Calculated properties

La$_6$Co$_{13}$Bi (space group I4/mcm)
functional: DFT-r2SCAN
computed bandgap energy: 0.00 eV

zinc tin antimonide (space group I-42d)
functional: DFT-HSE06
computed bandgap energy: 0.58 eV
observed: band gap = 0.4 eV (chalcopyrite, 298 K)

AlBN$_2$ (space group P-4m2), +4.5% (001) biaxial strain, out-of-plane dimension fixed
functional: HSE06@PBE
computed bandgap energy: 4.23 eV

Pt2Si (space group I4/mmm), at 5 GPa
functional: r2SCAN+SOC
computed bandgap energy: 0.00 eV

GaAlF$_4$ (space group C2/c)
functional: r2SCAN+rVV10
computed bandgap energy: 3.86 eV

BiScTe$_3$, isolated sheet
functional: DFT-PBEsol
computed bandgap energy: 0.58 eV

delafossite silver indium oxide
functional: DFT-PBEsol
computed bandgap energy: 0.26 eV
observed: band gap = 2.1 eV (3-layer polytype, powder, diffuse reflectance)

TiNbC (space group P3m1)
functional: DFT (LDA)
computed bandgap energy: 0.00 eV

Ba$_2$SrTaO$_5$(OH) (space group P1)
functional: DD-r2SCANH with spin-orbit coupling
computed bandgap energy: 6.83 eV

tantalum oxytrifluoride (space group Cmcm)
functional: DFT-HSE06
computed bandgap energy: 5.22 eV

Cs2PtF6 (space group P-3m1)
functional: DFT-HSE06
computed bandgap energy: 4.96 eV

rock-salt HfC (space group Fm-3m), at 16 GPa
functional: DFT-PBEsol
computed bandgap energy: 0.00 eV

2,4,6-trichloro-1,3,5-triazine (space group C2/c)
functional: DFT-HSE06
computed bandgap energy: 5.27 eV

KGeBrCl$_2$ (space group P2$_1$/m)
functional: r2SCAN+rVV10
computed bandgap energy: 3.41 eV

SnHfSi2O8 (space group Pm), Pm order with 44% unlike pairs
functional: DFT-HSE06
remark: doubtful: a label or description may not fit the structure that was computed
computed bandgap energy: 4.12 eV

CaIr$_4$Be$_2$Zn$_2$ (space group I4/mmm)
functional: DFT-r2SCAN
computed bandgap energy: 0.00 eV